DFT results

Formula, Symmetry, System, Theory, Result, experimental value
TiMoP, P-62m, -, "PBEsol, quasi-harmonic to first order, at constant pressure", Cp at room temperature (PBEsol) 66.9 J/(mol K), -
rock-salt CaSe, "Fm-3m, #225", -, GGA-PBEsol, coefficient of linear expansion at room temperature averaged over the three principal axes 14.67 10⁻⁶/K; mean Gruneisen parameter ⟨γ⟩ (300 K) 1.470; Cp at room temperature 48.48 J/(mol K); entropy at 298.15 K 69.80 J/(mol K), "heat capacity = 48.1 J/(mol K) (B1, 298.15 K), standard entropy = 67 J/(mol K) (single crystal, 298 K)"
In3AlP4, P-4m2, -, GGA-PBEsol, lowest ω_opt(Γ) (< 0 if imaginary) 57.87 cm^-1; coefficient of linear expansion at room temperature averaged over the three principal axes 4.098 10⁻⁶/K; mean Gruneisen parameter ⟨γ⟩ (300 K) 0.573; Cp at room temperature 177.68 J/(mol K); entropy at 298.15 K 235.92 J/(mol K), -
Ge2Si, "I41/amd, #141", -, PET-OMAD-S (machine-learned potential), lowest ω_opt(Γ) (< 0 if imaginary) 81.10 cm^-1; coefficient of linear expansion at room temperature averaged over the three principal axes 4.368 10⁻⁶/K; mean Gruneisen parameter ⟨γ⟩ (300 K) 0.553; Cp at room temperature 66.66 J/(mol K); entropy at 298.15 K 85.17 J/(mol K), -
V2Hf, "I41/amd, #141", "double counting: fixed, kelvin: 600", "PBEsol+DMFT at 600 K with a fixed double counting, paramagnetic", "band gap of the paramagnetic state from DMFT 0.0 eV; DMFT mass renormalization 1.3; DMFT electronic specific heat coefficient per formula unit 21.4 mJ/(mol K²); DMFT long-time local moment along one axis in the paramagnetic state, maximum over sites 0.4 μB; largest equal-time local moment ⟨m_z²⟩^(1/2) from dynamical mean-field theory (DMFT) 1.95 μB", "V2Hf (C15 Laves (MgCu2 type), Fd-3m): band gap = 0 eV (a metal, no gap); V2Hf (Laves phase, Fd-3m): Sommerfeld coefficient = 65.1 mJ/(mol K²)"
CaMgO2, "R-3m, #166", -, PET-OMAD-S (machine-learned potential), lowest ω_opt(Γ) (< 0 if imaginary) 208.1 cm^-1; coefficient of linear expansion at room temperature averaged over the three principal axes 11.95 10⁻⁶/K; CTE perpendicular to c at room temperature 13.71 10⁻⁶/K; CTE ∥ c at room temperature 8.404 10⁻⁶/K; mean Gruneisen parameter ⟨γ⟩ (300 K) 1.572; Cp at room temperature 82.12 J/(mol K), -
PdMgSc, "P-62m, #189", -, "a learned potential, harmonic, on a structure that the potential relaxed and DFT didn't", "MLIP ratio of the top to the bottom of the first phonon gap (1 if gapless) 1.23; zero-point vibrational energy (ZPVE) from a machine-learning interatomic potential 30.7 meV atom⁻¹; S_vib (298 K, MLIP) 104.1 J/(mol K)", -
ZnNaAs, "P4/nmm, #129", -, PET-OMAD-S (machine-learned potential), lowest ω_opt(Γ) (< 0 if imaginary) 74.30 cm^-1; coefficient of linear expansion at room temperature averaged over the three principal axes 27.75 10⁻⁶/K; CTE perpendicular to c at room temperature 31.90 10⁻⁶/K; CTE ∥ c at room temperature 19.47 10⁻⁶/K; mean Gruneisen parameter ⟨γ⟩ (300 K) 1.648; Cp at room temperature 74.88 J/(mol K), -
Heusler ScCu2Ga, Fm-3m, -, GGA-PBEsol, lowest ω_opt(Γ) (< 0 if imaginary) 121.8 cm^-1; coefficient of linear expansion at room temperature averaged over the three principal axes 16.08 10⁻⁶/K; mean Gruneisen parameter ⟨γ⟩ (300 K) 2.070; Cp at room temperature 98.24 J/(mol K); entropy at 298.15 K 141.36 J/(mol K), -
InCu2Zr, "Fm-3m, #225", -, PET-OMAD-S (machine-learned potential), lowest ω_opt(Γ) (< 0 if imaginary) 130.6 cm^-1; coefficient of linear expansion at room temperature averaged over the three principal axes 14.26 10⁻⁶/K; mean Gruneisen parameter ⟨γ⟩ (300 K) 2.050; Cp at room temperature 98.48 J/(mol K); entropy at 298.15 K 150.72 J/(mol K), -
ScTcRuSb, P4/nmm, element: Sb, "a learned potential, harmonic, on a structure that the potential relaxed and DFT didn't", "MLIP ratio of the top to the bottom of the first phonon gap (1 if gapless) 1.19; zero-point vibrational energy (ZPVE) from a machine-learning interatomic potential 34.6 meV atom⁻¹; S_vib (298 K, MLIP) 120.0 J/(mol K); MLIP-predicted mean antimony phonon frequency 156 cm^-1; rms displacement of Sb along one axis at 298 K from a machine-learned potential 0.060 Å", -
Ca2H4F13As, "P4322, #95", -, "r2SCAN, harmonic, at constant volume", CV(298 K) from r2SCAN harmonic phonons 342 J/(mol K), -
cubic SrCl2, -, -, GGA-PBEsol, lowest ω_opt(Γ) (< 0 if imaginary) 140.7 cm^-1; coefficient of linear expansion at room temperature averaged over the three principal axes 23.35 10⁻⁶/K; mean Gruneisen parameter ⟨γ⟩ (300 K) 1.842; Cp at room temperature 74.79 J/(mol K); entropy at 298.15 K 114.24 J/(mol K), "linear thermal expansion coefficient = 29 10⁻⁶/K (approximate, from initial measurements), heat capacity = 18.07 cal/(mol K) (α, 298 K), standard entropy = 27.45 cal/(mol K) (CaF2 type, 298 K)"
rock-salt SnSe, "Fm-3m, #225", -, PET-OMAD-S (machine-learned potential), coefficient of linear expansion at room temperature averaged over the three principal axes 20.58 10⁻⁶/K; mean Gruneisen parameter ⟨γ⟩ (300 K) 2.170; Cp at room temperature 51.02 J/(mol K); entropy at 298.15 K 95.92 J/(mol K), "SnSe (Pnma): heat capacity = 47.44 J/(mol K) (polycrystal, 295 K, differential scanning calorimetry), standard entropy = 89.5 J/(mol K) (298.15 K)"
HfPdSi, Pnma, -, GGA-PBEsol, lowest ω_opt(Γ) (< 0 if imaginary) 104.5 cm^-1; coefficient of linear expansion at room temperature averaged over the three principal axes 7.912 10⁻⁶/K; mean Gruneisen parameter ⟨γ⟩ (300 K) 1.848; Cp at room temperature 68.82 J/(mol K); entropy at 298.15 K 89.31 J/(mol K), -
TaWN, P4/nmm, -, GGA-PBEsol, lowest ω_opt(Γ) (< 0 if imaginary) 110.6 cm^-1; coefficient of linear expansion at room temperature averaged over the three principal axes 4.942 10⁻⁶/K; mean Gruneisen parameter ⟨γ⟩ (300 K) 1.821; Cp at room temperature 62.76 J/(mol K); entropy at 298.15 K 73.38 J/(mol K), -
CuCa, "P21/m, #11", -, "PET-MAD corrected by r2SCAN, by thermodynamic integration", ΔH_fus (DFT-corrected potential) 20.2 kJ/mol; ΔV/V on melting (DFT-corrected MLIP) 3.7 %; Tm 841 K, -
VBaO3F, "Pnma, #62", -, "a learned potential, harmonic, on a structure that the potential relaxed and DFT didn't", "zero-point vibrational energy (ZPVE) from a machine-learning interatomic potential 63.8 meV atom⁻¹; S_vib (298 K, MLIP) 132.0 J/(mol K)", -
V16Ta5Zr3, "P-43m, #215", -, "PBEsol, harmonic", "edge ratio ν_high/ν_low of the lowest-frequency vibrational band gap calculated with PBEsol (1 if no gap opens) 1; PBEsol zero-point energy 32.8 meV atom⁻¹; S_vib (298 K, PBEsol) 766 J/(mol K)", -
AlTiOs2, "Fm-3m, #225", -, "r2SCAN, quasi-harmonic to first order, at constant pressure", r2SCAN isobaric heat capacity at room temperature 92.8 J/(mol K), -
Ba2PbZrO6, P4/nbm, -, "a learned potential, harmonic, at constant volume, on a structure that the potential relaxed and DFT didn't", "lattice specific heat Cv at 298 K (harmonic phonons, ML potential) 210 J/(mol K)", -
Pd3Ag2HgTe2, Pmma, -, "PBEsol, quasi-harmonic to first order, at constant pressure", Cp at room temperature (PBEsol) 204.0 J/(mol K), -
LiIrGa2, Fm-3m, at 3 GPa, PET-OMAD-S (machine-learned potential), lowest ω_opt(Γ) (< 0 if imaginary) 155.3 cm^-1; coefficient of linear expansion at room temperature averaged over the three principal axes 12.42 10⁻⁶/K; mean Gruneisen parameter ⟨γ⟩ (300 K) 1.865; Cp at room temperature 92.64 J/(mol K); entropy at 298.15 K 127.28 J/(mol K), -
NBrO2F6, "C2/m, #12", -, "a learned potential, harmonic, at constant volume, on a structure that the potential relaxed and DFT didn't", "lattice specific heat Cv at 298 K (harmonic phonons, ML potential) 198 J/(mol K)", -